DFT results

crystal  symmetry  case  method  remark  calculated band gap [eV]  measured
LaGd4Y3O8Te2F4  P4mm, no. 99  -  r²SCAN  -  1.81  -
HfF3  Pnma, no. 62  -  HSE  -  2.30  -
YbAl2Ge2  P-3m1, no. 164  -  r²SCAN  -  0.00  -
stannite Cu2FeSnS4  -  -  GW (G0W0 from r2SCAN)  -  0.62  band gap = 1.3 eV
BaZn2SiGe  Imm2  on the lattice of BaZn2AlGe  mBEEF  -  0.00  -
NH4PO3  P2_12_12_1, no. 19  -  HSE  -  7.39  -
NbAs2  C2/m  -3% biaxial strain in the (100) plane  r²SCAN  -  0.00  unstrained NbAs2 (C2/m): band gap = 0 eV (a metal, no gap)
SnO  Pmn2_1, no. 31  -1.5% (100) biaxial strain  RS-DDH  -  2.02  unstrained SnO (P4/nmm): band gap = 0.7 eV (indirect, approximate)
chalcopyrite AgGaSe2  -  -  r2SCANh  -  1.40  band gap = 1.7 eV (optical absorption edge)
K3ClF6  P2_1/c, no. 14  -  r²SCAN  -  3.30  -
C13H15F3N2OS  P21  -  r2SCAN+rVV10  -  3.94  -
SrErNpO6  P-31c, no. 163  -  HSE  4f levels left out  3.22  -
Tl5Br4F  I4/mmm, no. 139  -  HSE  -  2.46  -
Ni2AuSn2  P3m1, no. 156  under 3 GPa pressure  HSE12  -  0.00  -
LiIn2Se3I  Cm, no. 8  -  HSE12s  -  2.32  -
Ti2W2C3  C2/m, no. 12  -  GGA-PBEsol  -  0.00  -